When CoCu (space group R-3m) is calculated with DFT (r2SCAN), the energy above hull (E_hull) is 40 meV per atom, the E_coh is 4.27 eV atom⁻¹, the electronic density of states at the Fermi level N(E_F) is 0.53 per eV per atom, the band value of the electronic specific heat coefficient is 2.50 mJ/(mol K²) and the mass density is 9.16 g/cm³.
When SrLaAgZn (space group No. 216) is calculated with DFT (r2SCAN), the energy above hull (E_hull) is 72 meV per atom, the E_coh is 2.75 eV atom⁻¹, the electronic density of states at the Fermi level N(E_F) is 0.74 per eV per atom, the band value of the electronic specific heat coefficient is 6.92 mJ/(mol K²) and the mass density is 5.94 g/cm³.
We ran DFT (r2SCAN) on Sc9MgHf2 (space group No. 123) and found that its energy above hull (E_hull) is 89 meV per atom, its E_coh is 4.14 eV atom⁻¹, its electronic density of states at the Fermi level N(E_F) is 1.00 per eV per atom, its band value of the electronic specific heat coefficient is 28.2 mJ/(mol K²), its mass density is 4.50 g/cm³ and its ΔH_f (incl. SOC) is 0.079 eV atom⁻¹.
When AgGa2S4 (space group No. 111) is calculated with DFT (r2SCAN), the energy above hull (E_hull) is 98 meV per atom, the E_coh is 3.46 eV atom⁻¹, the electronic density of states at the Fermi level N(E_F) is 0.58 per eV per atom, the band value of the electronic specific heat coefficient is 9.59 mJ/(mol K²) and the mass density is 4.02 g/cm³.
When SrNi2Sb2 (space group No. 139) is calculated with DFT (r2SCAN), the energy above hull (E_hull) is 7 meV per atom, the E_coh is 3.80 eV atom⁻¹, the electronic density of states at the Fermi level N(E_F) is 0.46 per eV per atom, the band value of the electronic specific heat coefficient is 5.45 mJ/(mol K²), the mass density is 7.00 g/cm³ and the ΔH_f (incl. SOC) is -0.563 eV atom⁻¹.
When Ni3Rh4Si (space group I4/mmm) is calculated with DFT (r2SCAN), the energy above hull (E_hull) is 68 meV per atom, the E_coh is 5.26 eV atom⁻¹, the electronic density of states at the Fermi level N(E_F) is 0.83 per eV per atom, the band value of the electronic specific heat coefficient is 15.60 mJ/(mol K²) and the mass density is 10.31 g/cm³.
We ran DFT (r2SCAN) on Li5Zr3S8 (space group No. 166) and found that its energy above hull (E_hull) is 15 meV per atom, its E_coh is 4.76 eV atom⁻¹, its electronic density of states at the Fermi level N(E_F) is 0.28 per eV per atom, its band value of the electronic specific heat coefficient is 10.4 mJ/(mol K²) and its mass density is 3.30 g/cm³.
When Nb3CoC (space group Cmcm) is calculated with DFT (r2SCAN), the energy above hull (E_hull) is 49 meV per atom, the E_coh is 6.68 eV atom⁻¹, the electronic density of states at the Fermi level N(E_F) is 0.65 per eV per atom, the band value of the electronic specific heat coefficient is 7.65 mJ/(mol K²) and the mass density is 8.16 g/cm³.
We ran DFT (r2SCAN) on Sc3Zr3TiN8 (space group No. 166) and found that its energy above hull (E_hull) is 53 meV per atom, its E_coh is 6.74 eV atom⁻¹, its electronic density of states at the Fermi level N(E_F) is 0.12 per eV per atom, its band value of the electronic specific heat coefficient is 4.2 mJ/(mol K²) and its mass density is 5.23 g/cm³.
When LaNiO3 (space group Pnma) is calculated with r²SCAN+U, the energy above hull (E_hull) is 0.0 meV per atom, the electronic density of states at the Fermi level N(E_F) is 0.13 per eV per atom, the band value of the electronic specific heat coefficient is 1.55 mJ/(mol K²) and the mass density is 7.16 g/cm³. Measurements on LaNiO3 (R-3c) find a Sommerfeld coefficient of 11.7 mJ/(mol K²) (on a single crystal). Measurements on LaNiO3 (perovskite, R-3c) find a density of 7.212 g/cm³ (from unit-cell volume).
We ran DFT (r2SCAN) on Y4CAsSe2 (space group P2/m) and found that its energy above hull (E_hull) is 37 meV per atom, its E_coh is 5.67 eV atom⁻¹, its electronic density of states at the Fermi level N(E_F) is 0.24 per eV per atom, its band value of the electronic specific heat coefficient is 4.48 mJ/(mol K²) and its mass density is 5.57 g/cm³.
When Ba2Pt2Zn (space group No. 43) is calculated with DFT (r2SCAN), the energy above hull (E_hull) is 46 meV per atom, the E_coh is 4.14 eV atom⁻¹, the electronic density of states at the Fermi level N(E_F) is 0.42 per eV per atom, the band value of the electronic specific heat coefficient is 4.95 mJ/(mol K²), the mass density is 9.33 g/cm³ and the ΔH_f (incl. SOC) is -0.717 eV atom⁻¹.